We ran r2SCAN+U on tetragonal strontium titanium oxide (SrTiO2) [P4/mmm, tetragonal] (remark: the magnetic order is undecided) and found that its magnetic moment is 0.0 Bohr magnetons per atom. When Ta6TeS3 [Amm2] is calculated with r2SCAN+D3(BJ), the mean atomic volume is 19 Å³/atom. When the cubic VH2(110)/orthorhombic Ag2O3(010) interface is calculated with r2SCAN+rVV10 (remark: this method failed a lab check: work of separation), the interfacial work of separation is 6.83 J m-2. When a Cr(Si) center in monoclinic BaSi2O5 [C2/c, monoclinic] (site 8f at 0.07 0.11 0.77) is calculated with r2SCAN with HSE06 band edges, the (−2/−1) defect level above the top of the valence band is 5.92 eV and the (−2/−1) defect level below the bottom of the conduction band is 0.65 eV. We ran DFT-HSE06 on tetragonal Ce5AsS4 [I4/mmm, tetragonal] and found that its computed bandgap is 0.0 eV. When trigonal lanthanum scandium aluminum nitride (LaSc2Al3N6) [P3m1, trigonal] is calculated with AM05, the computed bandgap is 0.0 eV. When cubic Ba-Ag-Bi compound Ba2AgBi [Fm-3m, cubic] is calculated with r2SCAN+rVV10, the avg. on-site spring constant k of Ba is 44 N/m, the avg. on-site spring constant k of Ag is 15 N/m and the avg. on-site spring constant k of Bi is 56 N/m. We ran r2SCAN+rVV10 with HSE06 band edges on orthorhombic CaPtO3(010)/trigonal HfSe2(0001) and found that its valence band offset ΔE_v (positive if lower in the substrate) is -0.134 eV and its conduction band offset ΔE_c (positive if lower in the substrate) is 1.98 eV. When monoclinic Ca2RhSbO6 [P21/c, monoclinic] is calculated with DFT-r2SCAN, the mean energy of the longitudinal polar phonons is 62 meV. When orthorhombic PbUO2(SeO3)2 [Pmc21, orthorhombic] is calculated with DFT-r2SCAN, the per-atom electron population of the occupied Pb(6s) states is 1.9, the lead 6s band centre (filled states only, valence band top at zero) is -4.90 eV, the per-atom electron population of the occupied Pb(6p) states is 0.8, the lead 6p band centre (filled states only, valence band top at zero) is -3.01 eV, the per-atom electron population of the occupied U(6d) states is 1.7 and the uranium 6d band centre (filled states only, valence band top at zero) is -3.69 eV. When a Zr(C) center in orthorhombic Si2(CN2)N2 [Aea2, orthorhombic] is calculated with r2SCAN with HSE06 band edges (remark: further charges may be stable), the number of unpaired electrons per defect of charge +2 is 0.00, the number of unpaired electrons per defect of charge +1 is 1 and the number of unpaired electrons per defect of charge 0 is 0.00. When HfTaCo4 [F-43m] is calculated with DFT-r2SCAN, the plasma frequency ω_p is 3.09 eV, the rms band velocity at the Fermi level is 2.44 ×10⁵ m/s, the ρ_0 × λ is 13.5 ×10⁻¹⁶ Ω m² and the transport spin polarisation is 41 %. When orthorhombic magnesium mercury telluride (Mg2HgTe3) [Imm2, orthorhombic] (temperature: 300) is calculated with Boltzmann equation in r2SCAN, the r²SCAN-calculated mean κ_ph at 300 K is 1.8 W m-1 K-1, the lattice thermal conductivity along the least conductive direction at 300 K (BTE, r2SCAN) is 1.56 W m-1 K-1, the κ_L anisotropy (max/min) at 300 K from the r²SCAN phonon BTE is 1.40, the mean relative phonon linewidth at 300 K (BTE, r2SCAN) is 2.60 % and the relative coherence contribution to the lattice thermal conductivity at 300 K (BTE, r2SCAN) is 3.54 %. When tetragonal vanadium molybdenum oxide (VMoO5) [P4/n, tetragonal] is calculated with optB86b-vdW, the spin moment per V atom is 0.49 μ_B. When VMoO5 (P4/n) is measured, the ordered moment is 0.41 μB (for V, 2 K, neutron powder diffraction). We ran r2SCAN+rVV10 on P-3m1 Sc2C(0001) on I41/amd YPO4(100) and found that its shortest distance across the interface is 2.13 Å and its dipole potential step across the interface is 0.26 eV. When tetragonal SrSnO3 (-2.4% uniaxial strain along [110]) is calculated with DFT-r2SCAN, the mean atomic volume is 13 Å³/atom. Measurements on unstrained SrSnO3 (Pnma) find a volume of 13.13 Å³/atom (diffraction).